Q: What does HSE06 give for the Mn-Co-Mg compound Mn$_{2}$CoMg (F$\bar{4}$3m, cubic) (remark: not the ground state)?
A: The maximum local spin moment is 4.172 Bohr magnetons.

Task: estimate the r2SCAN result for HfZrP2 (P-3m1).
Answer: C$_{11}$ 225 GPa, C$_{12}$ 98.0 GPa, C$_{13}$ 103 GPa, C$_{33}$ 267 GPa, C$_{44}$ 131 GPa and C$_{14}$ 0.3 GPa

Q: What does r2SCAN give for a crystalline Ti$_{3}$MoC$_{4}$ gate electrode on ZrO$_{2}$ (remark: a learned potential made the glass; this method failed its lab check)?
A: The effective work function is 4.433 eV.

Task: estimate the r²SCAN with HSE06 band edges result for H in an interstitial position in BaZn$_{2}$(PO$_{4}$)$_{2}$ (P2$_{1}$/c, monoclinic) (in the growth limit that most favours this defect).
Answer: defect formation energy at mid-gap 1.22 eV

Task: estimate the r2SCAN result for the (110) surface plane of B$_{2}$AsP (Cmmm, orthorhombic).
Answer: surface ionization potential 5.04 eV

Q: What does PBEsol give for ordered SnSe$_{0.75}$S$_{0.25}$ (Cm, monoclinic)?
A: The average bond length from S to its 4 closest atoms is 2.731 Å and the average bond length from Se to its 4 closest atoms is 2.835 Å.

Q: What does optB86b-vdW+SOC give for VSnS2Se2 (P-3m1) (-2% biaxial strain in the (0001) plane)?
A: The DOS near E$_{F}$ (about ±0.2 eV) is 0.296 states/eV per atom, the maximum local spin moment is 1.150 Bohr magnetons and the maximum magnitude of the site-projected orbital moment is 0.011 Bohr magnetons.

Q: What does WC give for MgZnSiO$_{4}$ (Cm, monoclinic) (remark: doubtful: it includes the strain energy of another functional's geometry)?
A: The formation energy per atom is -2.30 eV atom⁻¹.

Task: estimate the r²SCAN+rVV10 result for Li2TlBr3 (P-4m2).
Answer: E_above_hull 24 meV atom⁻¹, atomization energy per atom 3.12 eV atom⁻¹, mass density 4.77 g cm⁻³ and formation energy with SOC -1.419 eV atom⁻¹

Q: What does r2SCAN give for SnP$_{2}$S$_{6}$ (R3, rhombohedral)?
A: The formation energy per atom is -0.36 eV atom⁻¹.

Task: estimate the HSE06 result for Zn$_{3}$TeSe$_{2}$ (Cc, monoclinic).
Answer: formation energy per atom -0.78 eV atom⁻¹

Task: estimate the a model fitted to full electron-phonon transport (PBEsol, on bands fitted to HSE06's, with spin-orbit coupling) result for InGaTe3 (Cc).
Answer: maximum p-type power factor (direction-averaged, from a model fitted to full matrix elements) 7.8 μW/(cm K²) and maximum n-type power factor (direction-averaged, from a model fitted to full matrix elements) 14 μW/(cm K²)

Task: estimate the r²SCAN shifted to the HSE06 gap result for manganese gallium sulfide (MnGa$_{2}$S$_{4}$) (I$\bar{4}$2m, tetragonal).
Answer: calculated absorption onset relative to the band gap 0.18 eV, E$_{onset}$ (direct absorption, α = 10/μm) 4.11 eV, direct absorption coefficient at 589 nm 0.00 per μm and ideal solar cell efficiency η (thickness L = 0.5 μm, direct absorption) 6.6 %

Q: What does r²SCAN with HSE06 band edges give for Li on Si's site in α-Si3N4 (P31c) (site 6c at 0.08 0.51 0)?
A: The N$_{unpaired}$ (q = +3) is 0.00, the N$_{unpaired}$ (q = +2) is 1, the N$_{unpaired}$ (q = +1) is 0.00, the N$_{unpaired}$ (q = 0) is 1, the N$_{unpaired}$ (q = -1) is 0.00 and the N$_{unpaired}$ (q = -2) is 1.

Q: What does r²SCAN + SOC give for Al2BiAs (I-42d) (remark: The undoped crystal's own electrons and holes change the coefficient by 10 μV/K or more up to 10¹⁸ per cm³ at 900 K, and the second set's often at heavier doping and lower temperature too. Those values hang on the gap, and on giving electrons and holes the same relaxation time. r2SCAN usually makes a gap too narrow. HSE06 gives these bands a gap of 1.08 eV)?
A: The ratio of electrical conductivity to relaxation time at 600 K without doping is 0.00043 ×10¹⁸ per Ω m s and the ratio of electrical conductivity to relaxation time at 900 K without doping is 0.020 ×10¹⁸ per Ω m s.

Task: estimate the r2SCAN result for PrPdZn (P-62m).
Answer: formation energy per atom -0.69 eV atom⁻¹

Task: estimate the SevenNet-0 (machine-learned potential) result for the V-Pt compound VPt$_{3}$ (P6$_{3}$/mmc, hexagonal).
Answer: average volume per atom 15.0 Å³/atom
Experiment gives VPt3 (Pm-3m) a volume of 14.59 Å³/atom (diffraction).

Task: estimate the HSE06 result for a neutral O vacancy (site 10 of 10) in ordered Ta$_{0.5}$Nb$_{1.5}$O$_{5}$ (P1, triclinic) (28-atom supercell, elemental reference states).
Answer: E$_{f}$ 5.52 eV

Task: estimate the r2SCAN result for orthorhombic SrRuO$_{3}$.
Answer: modulus of elasticity in shear 77 GPa
Experimentally, it has a shear modulus of 60.1 GPa (sound velocities).

Task: estimate the r²SCAN+rVV10, with independent particles result for the Ba-Ag-Al compound BaAg$_{3}$Al$_{2}$ (Cmcm, orthorhombic).
Answer: imaginary refractive index k of the film at 193 nm 1.50, thin-film refractive index (n) at λ = 193 nm 0.85 and film thickness required to reach an optical density of 3 at 193 nm 76 nm

Task: estimate the r2SCAN result for tungsten iron silicide (WFeSi) (Ama2, orthorhombic).
Answer: current spin polarization along the optimal direction 33 %, maximal altermagnetic spin-splitting energy 0.63 eV, average altermagnetic (AM) splitting of opposite-spin bands 0.113 eV and energy by which the lowest altermagnetic ordering is favored over its best non-AM competitor 1.6 meV per magnetic atom

Q: What does r2SCAN give for the (110) surface plane of thulium nickel silicide (TmNiSi$_{2}$) (Cmcm, orthorhombic) (spin-paired calculation)?
A: The E$_{surf}$ is 1.60 J m⁻².

Task: estimate the r2SCAN result for Rb2Zn2ThSeS4 (Cmcm).
Answer: r2SCAN-calculated ε$_{inf}$ 4.40

Q: What does r2SCAN give for Zr$_{4}$C$_{2}$As (Cmcm, orthorhombic)?
A: The number of 4d electrons per zirconium atom in filled states is 2.9, the number of 2p electrons per carbon atom in filled states is 3.3, the E$_{F}$-referenced center of mass of the occupied C 2p partial DOS is -3.11 eV, the number of 4s electrons per arsenic atom in filled states is 1.5, the E$_{F}$-referenced center of mass of the occupied As 4s partial DOS is -11.92 eV and the number of 4p electrons per arsenic atom in filled states is 3.8.

Q: What does r2SCAN give for the Ba-La-Pd-Ga compound BaLaPd$_{2}$Ga$_{2}$ (P$\bar{3}$m1, trigonal)?
A: The number of 4d electrons per palladium atom in filled states is 9.3, the E$_{F}$-referenced center of mass of the occupied Pd 4d partial DOS is -3.21 eV, the number of 4s electrons per gallium atom in filled states is 1.4, the E$_{F}$-referenced center of mass of the occupied Ga 4s partial DOS is -6.24 eV, the number of 4p electrons per gallium atom in filled states is 2.2 and the E$_{F}$-referenced center of mass of the occupied Ga 4p partial DOS is -2.00 eV.

Q: What does r2SCAN give for tungsten arsenide (WAs$_{2}$) (Cmc2$_{1}$, orthorhombic)?
A: The DOS near E$_{F}$ (about ±0.2 eV) is 0.180 states/eV per atom and the total-energy difference E − E_C2/m is 51.47 meV atom⁻¹.

Q: What does r2SCAN give for the Nb-V-Mo compound Nb$_{2}$VMo$_{5}$ (I4/mmm, tetragonal)?
A: The average volume per atom is 15.8 Å³/atom.

Q: What does r²SCAN+rVV10 give for LaSbAs$_{2}$ (Cm, monoclinic)?
A: The modulus of elasticity in shear is 37.1 GPa, the modulus of elasticity is 92.7 GPa, the Poisson ratio (ν) is 0.25, the mass density is 6.49 g cm⁻³, the K is 61.1 GPa and the universal anisotropy index (5G_V/G$_{R}$ + K$_{V}$/K$_{R}$ − 6) is 0.77.

Task: estimate the HSE06 result for the Ti-Co-Pt compound TiCo$_{4}$Pt (F$\bar{4}$3m, cubic) (-1.5% (111) biaxial strain, out-of-plane dimension fixed).
Answer: net magnetic moment μ 1.23 Bohr magnetons per atom

Q: What does r²SCAN+rVV10 give for MgZn3Te2SSe (Amm2)?
A: The directional harmonic mean hole mass ⟨1/m$_{h}$*⟩⁻¹ is 0.304 m_0 and the MgZn$_{3}$S$_{3}$Se–MgZn$_{3}$Te$_{3}$Se mixing energy (Amm2 endmembers as reference) is -3.571 meV atom⁻¹.

Q: What does r2SCAN give for hafnium cobalt phosphide (HfCo$_{4}$P$_{2}$) (P4$_{2}$/mnm, tetragonal)?
A: The formation energy per atom is -0.65 eV atom⁻¹.

Task: estimate the r2SCAN result for Ba3Ag9In2 (Immm).
Answer: formation energy per atom -0.23 eV atom⁻¹